Calculated properties

According to DFT-r2SCAN, BaCa2Zn2Ge2 (space group R-3m) has an atomic volume of 25.0 A^3/atom.

At the DFT-r2SCAN level, Ba2 Cl1 Ho1 O3 (space group No. 129) shows an atomic volume of 20.3 A^3/atom.

According to r2SCAN+rVV10, Sc2Cl3 (space group C2/m) has an atomic volume of 23.7 A^3/atom.

According to DFT-r2SCAN, Pd3S2 (space group R32) has an atomic volume of 17.2 A^3/atom.

According to r2SCAN+rVV10, indium tin selenide (In4SnSe4) (space group No. 205) has an atomic volume of 28.9 A^3/atom.

According to DFT-r2SCAN, MgZnO2 (space group I-42d) has an atomic volume of 11.8 A^3/atom.

According to r2SCAN+rVV10, MgCd2Zn2O5 (space group R3m) (-2% biaxial strain in the (10-10) plane) has an atomic volume of 13.1 A^3/atom.

At the r2SCAN+rVV10 level, intermetallic CoAuIn4 (space group No. 123) shows an atomic volume of 21.1 A^3/atom.

According to DFT-PBEsol, Ga2 Ge1 O5 (space group No. 63) has an atomic volume of 10.8 A^3/atom.

According to PET-OMat-S (machine-learned potential), YAl2Ga6 (space group P6/mmm) has an atomic volume of 18.9 A^3/atom.

According to mBEEF, Zr2MoMg (space group P4/mmm) has an atomic volume of 20.3 A^3/atom.

At the GFN1-xTB (tight binding) level, Ge shows an atomic volume of 24.4 A^3/atom. In the lab, it shows a volume of 22.64 Å³/atom (298 K, diffraction).